Calculated properties

* Li2MgF4 (Imma): r2SCAN+U calculated min. direct gap 8.48 eV
* TlPd3O4 (Fm-3m): HSE calculated min. direct gap 2.72 eV
* MnSiP (Cmce): HSE calculated min. direct gap 0.91 eV
* MgSnP2 (Cc): r2SCANh calculated min. direct gap 2.24 eV, mass density 3.06 g/cm3, decomposition energy (negative if stable) 114 meV atom⁻¹
* BaBi2S4 (R-3m): HSE calculated min. direct gap 1.67 eV
* alpha-BiB3O6 (C2): HSE calculated min. direct gap 5.86 eV
* Rb4KBi2 (R-3m): HSE calculated min. direct gap 0.11 eV
* ordered LiBr1.5Cl0.5O2 (P-1): HSE calculated min. direct gap 3.09 eV
* Li7Ge2O6F3 (Cmc21): r2SCANh calculated min. direct gap 5.81 eV, mass density 3.13 g/cm3, decomposition energy (negative if stable) 16 meV atom⁻¹
* CsNbI3 (P6_3/mmc): r2SCAN+rVV10 calculated min. direct gap 1.65 eV
* CuZn2InS4 (P-4m2): HSE calculated min. direct gap 0.69 eV, mass density 4.29 g/cm3
* PbZn(BO3)I (P3): HSE calculated min. direct gap 4.79 eV
* KSiHS (P2_1/m): HSE calculated min. direct gap 1.97 eV
* La3Si6N11 (P4bm): HSE calculated min. direct gap 4.28 eV
* TlSbP2S6 (P2_1): HSEsol calculated min. direct gap 2.70 eV, calculated fundamental gap including spin–orbit effects 2.56 eV, mass density 3.99 g/cm3, decomposition energy (negative if stable) -12 meV atom⁻¹ [lab value: band gap = 2.34 eV (powder, diffuse reflectance)]
* K2PdSe2 (Immm): HSE calculated min. direct gap 2.35 eV